Al3GaY2 (space group Pmm2) was studied in DFT-r2SCAN, where its L* value equals 79, its CIELAB a* equals -3, its color parameter b* equals 0.00 and its chroma C* equals 3.

Within DFT-r2SCAN, orthorhombic GaAgS2 is found to have a mean Ag on-site force constant of 47 N/m, a mean Ga on-site force constant of 176 N/m and a mean S on-site force constant of 148 N/m.

RbNb3O6(TeO3)2 (space group Pbcm) was studied in DFT-r2SCAN, where its V/N equals 15 Å³/atom.

Within DFT-r2SCAN, AlPO4 (space group I-4) (300 K) is found to have a median group velocity vg of the heat carriers of 4.3 km s⁻¹.

Within DFT-r2SCAN, Sn2CoLa2 (space group C2/m) is found to have a shear modulus of 31.4 GPa, a Young's modulus of elasticity of 77.6 GPa, a Poisson ratio of 0.24, a theoretical density of 6.94 g cm⁻³ and a bulk modulus of elasticity of 43.1 GPa.

SrB5O7F3 (space group Cmc21) was studied in DFT-r2SCAN (remark: signs depend on the cell's orientation), where its linear electrooptic coefficient r51 (ionic term) equals 0.56 pm/V, its linear electrooptic coefficient r13 (ionic term) equals 0.34 pm/V, its linear electrooptic coefficient r33 (ionic term) equals -0.07 pm/V, its linear electrooptic coefficient r42 (ionic term) equals -0.05 pm/V and its linear electrooptic coefficient r23 (ionic term) equals 0.27 pm/V.

kesterite-type ZnCu2GeS4 (geometry: r2SCAN) was studied in DD-r2SCANH with spin-orbit coupling, where its calculated smallest direct gap equals 1.86 eV. Measurements on ZnCu2GeS4 (I-4) find a band gap of 2.07 eV (300 K, optical transmission).

Within DFT-HSE06, PdPbNaO4 (space group C2/c) is found to have a calculated band gap of 1.7 eV.

A (10-10)-oriented surface of RhTe6Br3 (space group R-3c) (outermost layer Br, subsurface Te, Te, Te and RhBr, from the bulk band edges) was studied in DFT-HSE06, where its E_vac − E_CBM equals 4.7 eV.

Within r2SCAN+rVV10, a (10-14)-oriented surface of YRbS2 (space group R-3m) (outermost layer S, subsurface RbY) is found to have a calculated forbidden gap width at the crystal surface of 2.65 eV.

A (115)-oriented surface of Al4Ni3Tc7V7B14 (space group Amm2) (treated as non-magnetic) was studied in DFT-r2SCAN, where its E_surf equals 2.4 J/m².

MoW2S6 (space group Cm) (biaxially strained by +1.2% in the (001) plane) was studied in PET-OMat-S+D3(BJ) (machine-learned potential) (remark: without LO-TO splitting), where its highest Γ-point phonon frequency equals 438 1/cm.

ScInO3 (space group R3c) was studied in PET-MAD-S 1.6 (machine-learned potential), where its second-order elastic constant C44 equals 80.89 GPa, its Poisson's ratio from the Hill-averaged bulk and shear moduli equals 0.307, its longitudinal sound velocity vl (polycrystalline) equals 7.033 km s⁻¹, its S-wave velocity of the polycrystalline material equals 3.709 km s⁻¹ and its Debye temperature ΘD from the average sound velocity equals 536.0 K.

PtYAs (space group P63mc) was studied in TPSS, where its E_form equals -1.2 eV/atom.

Within DFT-HSE06, Rb8OBr3Cl3 (space group R-3m) is found to have a calculated band gap of 2.8 eV.

Within DFT-r2SCAN, PtNiCoTa (space group Pmmm) (remark: The state that began with all its spins parallel has lost its moments, and lies 11 meV per spin above this order in r2SCAN, which is far less than parallel spins do in the model. So its spins don't follow the model, and none of these values can be relied on) is found to have a TCW of -349 K and a spin-wave velocity vsw (maximum) of 79 km s⁻¹.